Computed values

formula, symmetry, case, theory, remark, result, measured
Sc3Ga5, "Pnma, #62", -, r2SCAN meta-GGA, -, D_calc 5.56 g/cm³; ΔE vs. competing phases -16 meV/atom; cohesive energy 3.94 eV atom⁻¹; DOS at the Fermi level 0.46 per eV per atom, -
ordered CaTe0.5Se0.25S0.25, "P2/m, #10", -, HSE06 hybrid DFT, -, theoretical direct gap Eg^dir 2.21 eV; theoretical Eg^SOC 1.94 eV; theoretical minimum direct band gap with spin-orbit coupling 1.94 eV, -
Sc4C2As, "Cmcm, #63", -, r2SCAN meta-GGA, the magnetic order is undecided, net magnetic moment μ 0.00 Bohr magnetons per atom, -
LaRh3B2, P6/mmm, -, r2SCAN meta-GGA, -, cell volume per atom 13.6 Å^3/atom, volume = 13.63 Å³/atom (diffraction)
Cu2MgTe3, "P21/m, #11", -, r²SCAN+rVV10, -, mean Bader atomic volume of copper 14.5 Å^3; mean Bader atomic volume of magnesium 6.2 Å^3; mean Bader atomic volume of tellurium 37.7 Å^3, -
"wolframite-type indium niobate (110)/cubic germanium telluride (110) junction, fit 2", -, -, r²SCAN+rVV10, -, interface separation energy 0.600 J m-2; shortest interfacial contact distance 1.87 Å; dipole-induced potential shift at the interface -0.236 eV, -
HfSn2SSe5, P3m1, -, rev-vdW-DF2, -, hole effective mass mh* harmonically averaged over directions 0.499 m_0, -
Ba2CuAuO4, "P4/mmm, #123", "-3% equibiaxial strain in (100), other strain components zero", HSE06 hybrid DFT, -, lowest optical-branch frequency at the BZ center (negative for an imaginary mode) 77.30 cm⁻¹, -
ordered PbGe0.5Sn0.5, "R-3m, #166", -, HISS, without LO-TO splitting, highest optical phonon frequency at Γ 248 cm⁻¹, -
NaNpCl5, "C2/c, #15", -, r²SCAN+U, -, Np magnetic moment 2.86 μ_B, -
spinel magnesium indium sulfide, -, "point defect In_Mg, in the growth environment that most promotes this defect", r²SCAN with HSE06 band edges, -, formation energy at the VBM for charge state +1 -2.04 eV; formation energy at the VBM for charge state -1 3.02 eV, -
Pb5Sn3, "P4/mmm, #123", -, HSEsol, -, cell volume per atom 28.5 Å^3/atom, -
Mg4Sb2O9, "P-3c1, #165", "point defect F_O, 12g site at (0.03, 0.35, 0.91)", r²SCAN with HSE06 band edges, -, (+1/0) defect level above the top of the valence band 3.84 eV; (+1/0) defect level below the bottom of the conduction band 0.99 eV; (0/-1) defect level above the top of the valence band 3.86 eV; (0/-1) defect level below the bottom of the conduction band 0.97 eV, -
Cu3SeS, "P63mc, #186", -, r2SCAN meta-GGA, -, mean net atomic charge of Cu from Bader analysis 0.51 e; mean net atomic charge of Se from Bader analysis -0.72 e; mean net atomic charge of S from Bader analysis -0.82 e, -
potassium copper phosphate (KCuPO4), "Pbca, #61", -, r2SCAN meta-GGA, -, ΔHf -2.01 eV atom⁻¹, -
Ba3AgGa4, "Pmmn, #59", -, r2SCAN meta-GGA, -, "CIELAB lightness L* 77; CIELAB a* (+ red, − green) 0.00; color parameter b* 2; C* value in CIELAB color space 2", -